At the r2SCAN level, HfGeB$_2$O$_6$ [R$\bar{3}$] shows a ratio of bulk modulus to shear modulus of 2.31, a longitudinal acoustic velocity of 6.09 km s⁻¹, a sound velocity v$_T$ (shear mode) of 3.19 km s⁻¹, a mean sound velocity v$_m$ of 3.57 km s⁻¹, a Debye temperature θ$_D$ of 476 K and a minimum lattice thermal conductivity of 1.4 W m-1 K-1. At the r2SCAN+rVV10 level, SnVAs$_2$ [P2$_1$] shows a highest magnetic moment on any atom of 1.67 μ_B, a μ$_{0M}$ of 0.00 T and a magnitude of the spin polarisation of the Fermi-level density of states of 0.00 %. Measurements on TiZn2O4 (alloy, Fd-3m) find a bulk modulus of 162 GPa (synchrotron XRD in a diamond-anvil cell). Measurements on TiZn2O4 (spinel, Fd-3m) find a density of 5.12 g/cm³. According to r2SCAN, ordered inverse spinel TiZn$_2$O$_4$ has a shear modulus G of 65.6 GPa, a modulus of elasticity of 175 GPa, a ν of 0.34, a density ρ of 5.34 g/cc, a bulk modulus of 179 GPa and an elastic anisotropy (universal index) of 0.67. According to r2SCAN, Sn$_4$Ba$_3$Ge$_2$ [C2/m] (remark: metallic, and in good metals electrons carry most of the heat) has a ratio of bulk modulus to shear modulus of 1.65, a longitudinal acoustic velocity of 3.56 km s⁻¹, a sound velocity v$_T$ (shear mode) of 2.06 km s⁻¹, a mean sound velocity v$_m$ of 2.28 km s⁻¹, a Debye temperature θ$_D$ of 211 K and a minimum lattice thermal conductivity of 0.41 W m-1 K-1.